Calculated properties

At the r²SCAN+rVV10 level, C3H2K2O5 [#14] shows an elastic constant (C46) of 0.2 GPa.

At the DFT (r2SCAN) level, Y3Ir2Si4 [#12] shows an elastic constant (C11) of 179 GPa, an elastic constant (C12) of 95.1 GPa, an elastic constant (C13) of 66.6 GPa, an elastic constant (C22) of 237 GPa, an elastic constant (C23) of 58.9 GPa and an elastic constant (C33) of 263 GPa.

According to r²SCAN+rVV10, CuGeAsTe [#160] has an elastic constant (C11) of 89.9 GPa, an elastic constant (C12) of 62.5 GPa, an elastic constant (C13) of 41.8 GPa, an elastic constant (C33) of 120 GPa, an elastic constant (C44) of 27.8 GPa and an elastic constant (C14) of -6.3 GPa.

According to DFT (r2SCAN), ZrNiRhZn [#119] has an elastic constant (C11) of 212 GPa, an elastic constant (C12) of 151 GPa, an elastic constant (C13) of 152 GPa, an elastic constant (C33) of 229 GPa, an elastic constant (C44) of 80.6 GPa and an elastic constant (C66) of 104 GPa.

At the DFT (r2SCAN) level, PtZnGa2 [Cmcm] shows an elastic constant (C11) of 101 GPa, an elastic constant (C12) of 120 GPa, an elastic constant (C13) of 82.1 GPa, an elastic constant (C22) of 233 GPa, an elastic constant (C23) of 76.2 GPa and an elastic constant (C33) of 201 GPa.

At the DFT (r2SCAN) level, YAgHfS4 [Imma] shows an elastic constant (C44) of 31.9 GPa, an elastic constant (C55) of 34.8 GPa and an elastic constant (C66) of 17.1 GPa.

At the DFT (r2SCAN) level, Cu2ZrSn [P63/mmc] shows an elastic constant (C11) of 209 GPa, an elastic constant (C12) of 127 GPa, an elastic constant (C13) of 76.8 GPa, an elastic constant (C33) of 183 GPa and an elastic constant (C44) of 68.2 GPa.

At the DFT (r2SCAN) level, Ag6Au3In2 [#12] shows an elastic constant (C46) of 2.7 GPa.

At the DFT (r2SCAN) level, Ca2Mg3In [#166] shows an elastic constant (C11) of 69.5 GPa, an elastic constant (C12) of 18.6 GPa, an elastic constant (C13) of 17.2 GPa, an elastic constant (C33) of 74.3 GPa, an elastic constant (C44) of 24.2 GPa and an elastic constant (C14) of 6.2 GPa.

At the DFT (r2SCAN) level, W2MoAl8 [#12] shows an elastic constant (C46) of -19.7 GPa.

According to DFT (r2SCAN), sulvanite-type Cu3VSe4 has an elastic constant (C11) of 79.2 GPa, an elastic constant (C12) of 19.7 GPa and an elastic constant (C44) of 20.1 GPa.

At the DFT (r2SCAN) level, SrSc2S4 [Cmcm] shows an elastic constant (C44) of 36.4 GPa, an elastic constant (C55) of 41.4 GPa and an elastic constant (C66) of 54.9 GPa.

At the r²SCAN+U level, MnAlO4 [I41md] shows an elastic constant (C11) of 453 GPa, an elastic constant (C12) of 65.5 GPa, an elastic constant (C13) of 125 GPa, an elastic constant (C33) of 462 GPa, an elastic constant (C44) of 114 GPa and an elastic constant (C66) of 39.3 GPa.

At the DFT (r2SCAN) level, Sr3Mg2Al7 [R-3m] shows an elastic constant (C11) of 99.4 GPa, an elastic constant (C12) of 20.6 GPa, an elastic constant (C13) of 28.0 GPa, an elastic constant (C33) of 109 GPa, an elastic constant (C44) of 40.1 GPa and an elastic constant (C14) of -1.2 GPa.

According to DFT (r2SCAN), Sr2TaN3 [#15] has an elastic constant (C46) of -6.0 GPa.

Experiment gives Mo5SiB2 (I4/mcm) a C11 of 480 GPa (single crystal), a C12 of 166 GPa (single crystal), a C13 of 197 GPa (single crystal), a C33 of 415 GPa (single crystal), a C44 of 174 GPa (single crystal) and a C66 of 143 GPa (single crystal). At the DFT (r2SCAN) level, Mo5SiB2 [#140] shows an elastic constant (C11) of 501 GPa, an elastic constant (C12) of 173 GPa, an elastic constant (C13) of 199 GPa, an elastic constant (C33) of 422 GPa, an elastic constant (C44) of 176 GPa and an elastic constant (C66) of 148 GPa.